Calculated properties

formula & symmetry & case & functional & remark & result & observed \\
\hline
tetragonal strontium orthoplumbate & I4/mmm, #139 & - & MVS & - & mean electron effective mass 0.41 m_e & - \\
tetragonal CdNaKTe$_2$ & I$\bar{4}$m2, #119 & - & hybrid DFT (HSE06) & doubtful: it includes the strain energy of another functional's geometry & formation energy -0.90 eV/atom & - \\
tetragonal LiCa$_2$C$_3$H & P4/mbm, #127 & self-trapped hole & DFT (r2SCAN) & no self-trapped carrier was found & trapping energy 0.00 eV & - \\
tetragonal IrRhBaGe$_2$ & I$\bar{4}$m2, #119 & - & DFT (r2SCAN) & - & plasma frequency 3.04 eV; rms Fermi velocity 5.98 ×10⁵ m/s; resistivity times mean free path 32.9 ×10⁻¹⁶ Ω m²; lowest plasma frequency 2.59 eV; highest plasma frequency 3.79 eV; resistivity times mean free path along best axis 24.2 ×10⁻¹⁶ Ω m² & - \\
hexagonal LaSiO$_3$F & P$\bar{6}$2c, #190 & electrons & r2SCAN+SOC & The electrons are so heavy that they may hop rather than move in bands, which the calculation assumes & Seebeck coefficient at 600 K (doping 1e+18 per cm³) -904 μV/K; Seebeck coefficient at 600 K (doping 1e+19 per cm³) -705 μV/K; Seebeck coefficient at 600 K (doping 1e+20 per cm³) -507 μV/K; Seebeck coefficient at 600 K (doping 1e+21 per cm³) -308 μV/K & - \\
YTiPt6 & P4/mmm & - & PBEsol+SOC & - & plasma energy 3.2 eV; root mean square Fermi speed 0.37 ×10⁶ m/s; states of both spins at Fermi level 0.45 per eV per atom; electron phonon coupling lambda 0.17; transport electron phonon coupling 0.18; phonon energy below which half of the transport coupling lies 14 meV & - \\
PbF$_2$(111) (Fm$\bar{3}$m)/PbBi$_2$S$_4$(100) (Pnma) junction, lattice match 2 & - & - & r2SCAN+rVV10 with HSE06 band edges & - & valence offset (film less substrate) -2.07 eV; conduction offset (film less substrate) 2.08 eV & - \\
orthorhombic Au$_4$RbCs$_3$ & Pmmm, #47 & - & r2SCAN shifted to the HSE06 gap & - & refractive index at 589 nm (along a) 3.06; refractive index at 589 nm (along b) 3.03; refractive index at 589 nm (along c) 3.04 & - \\
Co2MnSn & Fm-3m & - & RPBE & - & formation energy -0.09 eV/atom & formation enthalpy -62.5 kJ/mol (at 298 K, by direct synthesis calorimetry) \\
tetragonal TaTi$_2$Ge$_2$ (221) surface & P4/mbm, #127 & - & DFT (r2SCAN) & - & surface energy 1.99 J/m2 & - \\
monoclinic MnSrGe$_2$O$_6$ & C2/c, #15 & - & r2SCAN+U & - & rms displacement along one axis at 298 K (Sr) 0.087 Å; rms displacement along one axis at 298 K (Mn) 0.080 Å; rms displacement along one axis at 298 K (Ge) 0.070 Å; rms displacement along one axis at 298 K (O) 0.090 Å & - \\
Sr4FeRuO8 & Cmmm & - & r2SCAN+U & - & highest phonon frequency 780 cm-1; highest longitudinal phonon frequency at gamma 780 cm-1; mean phonon frequency 290 cm-1; Debye temperature of the mean phonon frequency 556 K; widest phonon gap 0 cm-1; zero point energy 53.9 meV/atom & - \\
rhombohedral NdBa$_2$SbO$_6$ & R$\bar{3}$, #148 & Si substituting for Sb (Si$_{\mathrm{Sb}}$) & r2SCAN with HSE06 band edges & further charges may be stable & zero phonon line (electron capture at charge 0) 4.20 eV; relaxation energy (electron capture at charge 0) 1.20 eV; mean phonon energy (electron capture at charge 0) 60 meV; lower bound on the Huang Rhys factor (electron capture at charge 0) 20.1; classical barrier to nonradiative capture (electron capture at charge 0) 1.87 eV; emission peak if radiative (electron capture at charge 0) 3.00 eV & - \\
monoclinic C$_{16}$H$_{14}$K$_2$N$_6$O$_5$ & C2, #5 & - & r2SCAN+rVV10 & - & vibrational free energy (50 K) 191 meV/atom; vibrational free energy (100 K) 189 meV/atom; vibrational free energy (200 K) 183 meV/atom; vibrational free energy (298 K) 172 meV/atom; vibrational free energy (600 K) 119 meV/atom; vibrational free energy (1000 K) 11 meV/atom & - \\
TaRhCo4 & F-43m & - & optB86b-vdW & - & volume 12.1 Å³/atom & - \\
orthorhombic PdIr$_2$Mg$_8$ & Immm, #71 & - & DFT (r2SCAN) & - & interband ε2 (0.5 eV) 57; interband ε2 (0.75 eV) 48; interband ε2 (1 eV) 40; interband ε2 (1.25 eV) 26; interband ε2 (1.5 eV) 19; interband ε2 (2 eV) 15 & - \\